Ta3NbRe2 (P4/mmm)
functional: PBEsol+DMFT
electronic specific heat coefficient: 5.814 mJ/(mol K²)

ZnAl2Te2Se2 (No. 5)
functional: r²SCAN+rVV10
vibrational entropy at 50 K: 35.7 J/(mol K)
vibrational entropy at 100 K: 93.8 J/(mol K)
vibrational entropy at 200 K: 183.4 J/(mol K)
vibrational entropy at 298 K: 245.7 J/(mol K)
vibrational entropy at 600 K: 362.6 J/(mol K)
vibrational entropy at 1000 K: 450.8 J/(mol K)

BaMnGa2Ge (No. 123), (100) plane strained biaxially by -1.2%
functional: PBEsol+DMFT
electronic specific heat coefficient: 6.530 mJ/(mol K²)

BaSrSi (No. 62)
functional: DFT (r2SCAN)
heat capacity Cv at 50 K: 36.9 J/(mol K)
heat capacity Cv at 100 K: 58.8 J/(mol K)
heat capacity Cv at 200 K: 69.9 J/(mol K)
heat capacity Cv at 298 K: 72.6 J/(mol K)
heat capacity Cv at 600 K: 74.1 J/(mol K)
heat capacity Cv at 1000 K: 74.7 J/(mol K)

orthorhombic IrSi
functional: DFT-PBEsol
lowest q = 0 optical phonon frequency ν_opt (minus sign if imaginary): 87.97 cm⁻¹
direction-averaged CLTE at 300 K: 10.77 ppm/K
mean Gruneisen parameter ⟨γ⟩ (300 K): 2.749
constant-pressure heat capacity at 300 K: 45.54 J/(mol K)
298.15 K entropy: 56.98 J/(mol K)
lab value: linear thermal expansion coefficient 9.69 10⁻⁶/K (powder, 298 to 1373 K, high-temperature X-ray diffraction)

Mg2RhIrO6 (No. 146)
functional: DFT (r2SCAN)
heat capacity Cv at 50 K: 16 J/(mol K)
heat capacity Cv at 100 K: 60 J/(mol K)
heat capacity Cv at 200 K: 140 J/(mol K)
heat capacity Cv at 298 K: 185 J/(mol K)
heat capacity Cv at 600 K: 230 J/(mol K)
heat capacity Cv at 1000 K: 242 J/(mol K)

LaBiAl2O6 (No. 146)
functional: a learned potential, harmonic, at constant volume, on a structure that the potential relaxed and DFT didn't
harmonic heat capacity at 298 K by a learned potential: 186 J/(mol K)

LiSr3Cd (Cmcm)
functional: DFT (r2SCAN)
formation energy relative to the convex hull: 15 meV per atom
atomization energy per atom: 1.74 eV atom⁻¹
density of states at the Fermi level: 1.03 per eV per atom
unrenormalized Sommerfeld coefficient γ0: 12.15 mJ/(mol K²)
ρ: 3.25 g/cm^3